{"compound": "WC-type HfS", "space_group": "P-6m2", "method": "optB88-vdW", "atomic volume [Å³/atom]": 17.3}
{"compound": "Rb3LuF6", "space_group": "#225", "method": "r2SCAN", "atomic volume [Å³/atom]": 21.3}
{"compound": "fluorite-type PtGa2", "space_group": "#225", "method": "r2SCAN", "atomic volume [Å³/atom]": 17.4, "measured": "volume = 17.21 Å³/atom (diffraction)"}
{"compound": "CoNiAs2", "space_group": "#164", "method": "PET-OMat-S (machine-learned potential)", "atomic volume [Å³/atom]": 14.0}
{"compound": "Hg2ZnS3", "space_group": "#156", "method": "r2SCAN", "atomic volume [Å³/atom]": 23.8}
{"compound": "ordered Ga0.5Al0.5Sb", "space_group": "#115", "system": "-1.2% biaxial strain in the (001) plane", "method": "r2SCAN", "atomic volume [Å³/atom]": 28.8}
{"compound": "MnH2", "space_group": "#92", "method": "r2SCAN", "atomic volume [Å³/atom]": 9.9}
{"compound": "LiZnSiPN4", "space_group": "#82", "method": "r2SCAN+rVV10", "atomic volume [Å³/atom]": 9.7}
{"compound": "IrGaGe", "space_group": "#216", "method": "r2SCAN", "atomic volume [Å³/atom]": 17.1}
{"compound": "Ge2O", "space_group": "#164", "method": "LDA", "atomic volume [Å³/atom]": 13.8}
{"compound": "epsilon-TiH2", "space_group": "I4/mmm", "method": "rev-vdW-DF2", "atomic volume [Å³/atom]": 7.1, "measured": "volume = 7.25 Å³/atom (diffraction)"}
{"compound": "LuB12", "space_group": "#225", "method": "r2SCAN", "atomic volume [Å³/atom]": 7.9}